DFT results

At the optB86b-vdW level, Li₂HfZnIn₂ (I4mm, tetragonal) (remark: doubtful: it includes the strain energy of another functional's geometry) shows an E_form of -0.2 eV/atom.

According to rev-vdW-DF2, NbPt₂Se₄Te₂ (Cm, monoclinic) has an E_form of -0.4 eV/atom.

According to r²SCAN, HfMoN₂ (Pnnm, orthorhombic) has an E_form of -1.0 eV/atom.

According to r2SCANh, Sn₄O₇ (P4₂/m, tetragonal) has an E_form of -1.7 eV/atom.

According to PET-OMat-S (machine-learned potential), MgSnBi2 (P4/mmm) has an E_form of 0.0 eV/atom.

At the r2SCAN+rVV10 level, CuInGeTe₄ (I4̄, tetragonal) shows an E_form of -0.2 eV/atom.

At the PET-OMATPES (a learned potential that was trained on r2SCAN), at its own relaxed structure and not DFT's level, Hf₅Sn₃ (P6₃/mcm, hexagonal) shows an E_form of -0.4 eV/atom.

According to MS1, Ca₄Pt₂Pd (R3̄m, rhombohedral) has an E_form of -0.7 eV/atom.

According to r2SCAN-L, Pd₃WSe₅ (R3, rhombohedral) has an E_form of 0.0 eV/atom.

At the GGA-PBEsol level, Ca2Ir2In (Immm) shows an E_form of -0.4 eV/atom.

At the r²SCAN level, Y₁₂Cu₆In (Im3̄, cubic) shows an E_form of -0.2 eV/atom.

At the r2SCAN+D4 level, tellurite (tellurium dioxide) shows an E_form of -1.1 eV/atom. In experiments on it, the formation enthalpy is -320.7 kJ/mol (powder, 298.15 K, acid-solution calorimetry in 5 N HCl).

At the r²SCAN level, TmZn₃ (Pnma, orthorhombic) shows an E_form of -0.4 eV/atom.

According to r²SCAN, Sc₂Pt₄GaSn (Amm2, orthorhombic) has an E_form of -1.0 eV/atom.

At the LAK level, ordered In₀.₂Al₀.₈As₀.₂P₀.₂Sb₀.₆ (P1, triclinic) (P1 ordering, 80% unlike pairs) (remark: doubtful: it includes the strain energy of another functional's geometry) shows an E_form of -0.3 eV/atom.

At the r2SCAN+rVV10 level, ZrSnSe₂Te₂ (P2/m, monoclinic) shows an E_form of -0.8 eV/atom.

According to r²SCAN, Rb₂Cr₂O₇ (rubidium dichromate) (P1̄, triclinic) has an E_form of -2.0 eV/atom.

According to LAK, Sc₄N₃ (Pm3̄m, cubic) has an E_form of -1.7 eV/atom.

According to r2SCAN+D3, schafarzikite (FeSb₂O₄) (remark: D3 may have made this false) has an E_form of -1.4 eV/atom.

At the r2SCAN+rVV10 level, CsSr₆N₁₂ (I4/mmm, tetragonal) shows an E_form of -0.7 eV/atom.

At the r²SCAN level, Ta₂V₂AuC₃ (P6₃/mmc, hexagonal) shows an E_form of -0.6 eV/atom.

According to r²SCAN, SrTiC (P4/nmm, tetragonal) has an E_form of -0.6 eV/atom.

At the LDA level, CaTe₂O₅ (P2₁/c, monoclinic) shows an E_form of -1.9 eV/atom.

At the r2SCAN+SOC level, BaMgAu₂Zn (I4̄m2, tetragonal) shows an E_form of -0.6 eV/atom.

According to r²SCAN, Hf₆AlSn₂ (P6̄2m, hexagonal) has an E_form of -0.4 eV/atom.

According to BEEF-vdW, Ru₂Ni₃ (Immm, orthorhombic) (remark: doubtful: it includes the strain energy of another functional's geometry) has an E_form of 0.1 eV/atom.

At the r2SCAN+rVV10 level, Rb2U2ZrS6 (C2/m) shows an E_form of -1.8 eV/atom.

At the vdW-DF-cx level, kieserite-type FeSO₄·H₂O shows an E_form of -1.2 eV/atom. In the lab, it shows a formation enthalpy of -1243 kJ/mol for FeH2SO5 (298.15 K, compiled experimental value).

At the OFR2 level, In3GaP3As (Amm2) shows an E_form of -0.3 eV/atom.

According to SCAN, AlCu (I41/amd) (remark: doubtful: it includes the strain energy of another functional's geometry) has an E_form of -0.2 eV/atom. In experiments on AlCu (C2/m), the formation enthalpy is -9.8 kcal/mol, or -0.212 eV/atom (298 K).

At the r²SCAN level, ScTiPd3 (I4mm) shows an E_form of -0.7 eV/atom.

According to r²SCAN, YScCTe (P63mc) has an E_form of -1.0 eV/atom.